{"formula": "Mg2SrAs2", "sg": "P-3m1, no. 164", "xc": "PET-OMAD-S (machine-learned potential)", "Voigt–Reuss–Hill shear modulus [GPa]": 35.38, "E_Hill [GPa]": 85.04, "single-crystal elastic constant C11 [GPa]": 95.52, "single-crystal elastic constant C12 [GPa]": 29.78, "single-crystal elastic constant C13 [GPa]": 24.04, "single-crystal elastic constant C33 [GPa]": 82.95}
{"formula": "MgNd3", "sg": "Pm-3m, no. 221", "xc": "GGA-PBE", "remark": "4f moments left out", "total magnetic moment per atom [Bohr magnetons per atom]": 0.00}
{"formula": "U3Ni3Sb4", "sg": "I-43d", "xc": "GGA-PBE", "mass density [g cm⁻³]": 11.00, "formation energy with respect to competing phases [meV/atom]": -103, "cohesion energy [eV per atom]": 4.82, "Fermi-level density of states [per eV per atom]": 1.87}
{"formula": "TiZrSc7", "sg": "Ama2, no. 40", "xc": "r²SCAN", "remark": "the magnetic order is undecided", "highest magnetic moment on any atom [μB]": 0.69, "μ0M [T]": 0.15, "Fermi-level spin polarization magnitude [%]": 9, "ferromagnetic stabilization energy relative to the lowest competing magnetic order [meV per magnetic atom]": -10}
{"formula": "(001) FeSb2 surface", "sg": "Pnnm, no. 58", "case": "8.3-Å-thick slab", "xc": "GGA-PBEsol", "E_vac − EF [eV]": 4.36}
{"formula": "Ni3BaO6", "sg": "Cmcm, no. 63", "xc": "r2SCAN+U", "total magnetic moment per atom [Bohr magnetons per atom]": 0.00}
{"formula": "rock-salt AgCl", "experiment": "Poisson's ratio 0.414 (isotropic average of measured elastic constants), longitudinal speed of sound 3.132 km/s (rock salt, 293 K, Hill average of single-crystal constants, ultrasonic pulse), transverse speed of sound 1.206 km/s (rock salt, 300 K, Hill average of single-crystal constants, ultrasonic pulse), Debye temperature 180 K (calorimetric, Debye fit near T = 0.3 theta)", "xc": "GGA-PBEsol", "Poisson's ratio (Hill)": 0.435, "longitudinal sound velocity vl (polycrystalline) [km/s]": 3.390, "transverse elastic wave velocity in the polycrystal [km/s]": 1.151, "Debye temperature (elastic) [K]": 143.2}
{"formula": "LaNi2B2C", "sg": "I4/mmm", "case": "(100) surface, 3.8 Å film", "xc": "r2SCAN+rVV10", "E_vac − EF [eV]": 3.91}
{"formula": "BaB6", "sg": "Pm-3m", "experiment": "formation enthalpy -79.6 kcal/mol (298 K)", "xc": "r²SCAN", "ΔEf [eV per atom]": -0.50}
{"formula": "InK2Sb2", "sg": "C2/m, no. 12", "xc": "r2SCAN+rVV10", "volume [Å3/atom]": 39.6}
{"formula": "IrCu", "sg": "P4/mmm", "xc": "GGA-PBE", "average DOS within approximately ±0.2 eV of the Fermi level [states/eV per atom]": 1.561, "mean magnitude of the group velocity on the Fermi surface [10⁵ m/s]": 3.347, "Voigt–Reuss–Hill shear modulus [GPa]": 71.37, "E_Hill [GPa]": 193.8, "single-crystal elastic constant C11 [GPa]": 353.9, "single-crystal elastic constant C12 [GPa]": 183.9}
{"formula": "rock-salt SrTe", "sg": "Fm-3m, no. 225", "experiment": "smallest direct gap 3.6 eV (optical spectroscopy)", "xc": "GW (G0W0 from LDA)", "calculated bandgap energy [eV]": 2.66}
{"formula": "double perovskite MnCoY2O6", "xc": "r2SCAN+U", "highest magnetic moment on any atom [μB]": 2.73, "μ0M [T]": 0.64, "ferromagnetic stabilization energy relative to the lowest competing magnetic order [meV per magnetic atom]": 4}
{"formula": "Li2GeI4", "sg": "Fmm2, no. 42", "xc": "an optimally tuned hybrid with spin-orbit coupling", "calculated bandgap energy [eV]": 2.33}
{"formula": "FeRuAl2O6", "sg": "C2/m, no. 12", "xc": "MACE-MPA-0 (machine-learned potential)", "remark": "without LO-TO splitting", "highest phonon wavenumber at q = 0 (without LO–TO splitting) [cm^-1]": 740}
{"formula": "Sc3Ni2Cu5Zn4", "sg": "R-3m", "xc": "r²SCAN", "mass density [g cm⁻³]": 7.11, "cohesion energy [eV per atom]": 3.60, "Fermi-level density of states [per eV per atom]": 0.40}
{"formula": "Nb2Bi", "sg": "I4/mmm", "xc": "GGA-PBE", "ΔEf [eV per atom]": 0.19}
{"formula": "ordered PbMo0.5W0.5O4", "sg": "I-4, no. 82", "xc": "vdW-DF2", "mixing enthalpy with respect to I41/a PbWO4 and I41/a PbMoO4 [meV/atom]": 0.164}
{"formula": "UB2O6", "sg": "C2", "experiment": "volume 12.88 Å³/atom (296 K, diffraction)", "xc": "r2SCAN+rVV10", "volume [Å3/atom]": 12.5}
{"formula": "ZrCuSn", "sg": "F-43m", "case": "wavelength: 633, thickness: 10", "xc": "PBE, from the optical spectrum", "plasma frequency of the conduction electrons [eV]": 4.19}
{"formula": "Cu2ScLi2As2", "sg": "R-3m, no. 166", "xc": "r²SCAN", "r2SCAN resistivity of a square wire of width 8 nm at room temperature [uOhm cm]": 72.1}
{"formula": "CuLi2Ge", "sg": "F-43m, no. 216", "xc": "PET-OMAD-S (machine-learned potential)", "Voigt–Reuss–Hill shear modulus [GPa]": 40.20, "E_Hill [GPa]": 99.97, "single-crystal elastic constant C11 [GPa]": 89.04, "single-crystal elastic constant C12 [GPa]": 52.87, "single-crystal elastic constant C44 [GPa]": 68.06, "Poisson's ratio (Hill)": 0.243}
{"formula": "Ti2CN", "sg": "P-6m2, no. 187", "xc": "r²SCAN", "volume [Å3/atom]": 11.5}
{"formula": "ScLiRb2Sb2", "sg": "P-4m2, no. 115", "xc": "r²SCAN", "mass density [g cm⁻³]": 3.80, "formation energy with respect to competing phases [meV/atom]": -47, "cohesion energy [eV per atom]": 2.88}